First-principles data

Within r2SCAN meta-GGA, CuAg2Zn8 [C2/m] is found to have a computed band-gap energy of 0.00 eV.
NaLi2(CO3)2 [P-1] was studied in HSE06 hybrid DFT, where its computed band-gap energy equals 0.00 eV.
Au6TiZr2Hf3 [Cmm2, No. 35] was studied in HSE06 hybrid DFT, where its computed band-gap energy equals 0.00 eV.
GaLiSeS [I212121, No. 24] was studied in HSE06 hybrid DFT, where its computed band-gap energy equals 3.66 eV.
Within DFT (PBEsol), Ge3Si4C3 [Cm, No. 8] is found to have a computed band-gap energy of 0.00 eV.
MnO [R-3m] was studied in HSE06 hybrid DFT, where its computed band-gap energy equals 2.96 eV. As measured, MnO (Fm-3m) has a band gap of 3.7 eV.
Within HSE06 hybrid DFT, GaCe2LiS5 [Cmc21, No. 36] is found to have a computed band-gap energy of 2.04 eV.
Within HSE12, Ga2Te5 (digallium pentatelluride) [I4/m, No. 87] (+2.25% axial strain along [100] at fixed cross-section) is found to have a computed band-gap energy of 1.86 eV. Experimentally, Ga2Te5 (I4/m) has a smallest direct gap of 1.36 eV (film, optical absorption corrected for scattering).
CaZnOS (calcium zinc oxysulfide) [P63mc, No. 186] was studied in HSE06 hybrid DFT, where its computed band-gap energy equals 4.13 eV. In experiments on it, the band gap is 4.27 eV (powder, diffuse reflectance).
CuOBr [Pna21, No. 33] (cell parameters taken from CuOCl) was studied in r2SCAN meta-GGA, where its computed band-gap energy equals 0.00 eV.
Within r²SCAN+rVV10, ThMgNa2Te4 [P2/m, No. 10] is found to have a computed band-gap energy of 1.49 eV.
Within DFT-LDA, Y2Mg [I4/mmm, No. 139] (biaxially strained by +2.25% in the (100) plane) is found to have a computed band-gap energy of 0.00 eV.
Within HSE06 hybrid DFT, Cd3ZnS4 [Pmn21] is found to have a computed band-gap energy of 2.44 eV.
Within HSE12, GeP (germanium phosphide) [P-3m1, No. 164] (cell parameters taken from SiP) (remark: doubtful: so small a gap may close between the k-points) is found to have a computed band-gap energy of 0.07 eV. In the lab, unstrained GeP (C2/m) shows a band gap of 0.9 eV.
Ga2Fe2RhCo3 [Fmmm, No. 69] was studied in HSE06 hybrid DFT, where its computed band-gap energy equals 0.00 eV.
ScLaSbTe [R3m, No. 160] (cell parameters taken from LaYSbTe) was studied in MS1, where its computed band-gap energy equals 0.00 eV.